Calculated properties

1. ordered Hf<sub>0.25</sub>Zr<sub>0.75</sub>O<sub>2</sub> (Pm): AM05 (remark: doubtful: it includes the strain energy of another functional's geometry) mixing energy relative to HfO<sub>2</sub> and ZrO<sub>2</sub> in the Pnma structure 0.517 meV/atom
2. Ga<sub>3</sub>CuY (I-4m2): DFT-r2SCAN average interband ε₂ between 800 and 2500 nm 27
3. Cd<sub>2</sub>HF<sub>10</sub>P (P-1): DFT-r2SCAN electron effective mass m* 0.55 m0
4. V<sub>3</sub>RbSb<sub>5</sub> (P6/mmm): r2SCAN+rVV10 V 3d PDOS at E<sub>F</sub> (states/eV/V atom) 0.58, Sb 5s PDOS at E<sub>F</sub> (states/eV/Sb atom) 0.014, Sb 5p PDOS at E<sub>F</sub> (states/eV/Sb atom) 0.20
5. CrAlSe<sub>3</sub> (P2<sub>1</sub>/m): r2SCAN+rVV10 energy above the convex hull 60 meV/atom, cohesive energy (E<sub>coh</sub>) 3.99 eV/atom, D<sub>calc</sub> 4.47 g/cm^3
6. ordered Mg<sub>0.5</sub>Cd<sub>0.5</sub>S (R3m): DFT-HSE06 computed band gap 3.0 eV
7. wurtzite-derived Zn<sub>2</sub>PN<sub>3</sub>, -1% biaxial strain in the (001) plane: DFT-HSE06 computed band gap 4.2 eV [observed: unstrained Zn2PN3 (Cmc21): band gap 4.2 eV (powder, N K-edge X-ray emission and absorption spectroscopy)]
8. ReSc<sub>6</sub>O<sub>12</sub> (R-3): r2SCAN shifted to the HSE06 gap static refractive index n(0) 2.18, electronic dielectric constant 4.77, index of refraction at 589 nm 2.26, Δn (long-wavelength limit) 0.036, birefringence at a wavelength of 589 nm 0.023, direct optical absorption onset E<sub>onset</sub> at 1 μm⁻¹ 1.79 eV
9. Pu<sub>3</sub>Li<sub>4</sub>SbS<sub>8</sub> (R-3m): DFT-r2SCAN valence-band hole effective mass within the ab plane 31 m0
10. a-Si–N–O–H (68 at.% Si, 8 at.% N, 10 at.% O and 14 at.% H, density 2.371 g/cm³): r2SCAN+rVV10 (remark: a learned potential made the glass; this method failed its lab check; its conductivities tend to be low) Allen-Feldman thermal conductivity at 600 K 0.699 W/m-K
11. Ga<sub>9</sub>Ni<sub>3</sub>Sc<sub>2</sub> (C2/c): DFT-r2SCAN ρ × λ (worst axis) 28.6 ×10⁻¹⁶ Ω m²
12. C<sub>13</sub>H<sub>17</sub>NO<sub>3</sub> (Cc): r2SCAN+rVV10 shifted to the HSE06 gap refractive index at 589 nm for light polarized at 50° to a 1.55, refractive index n<sub>b</sub> at 589 nm 1.72, RI at 589 nm (25° from the c axis) 1.75